Measured properties

By experiment, one obtains for Nb2SnO6 (C2/c, Z = 4, diffraction) a unit cell volume of 463.3 Å³.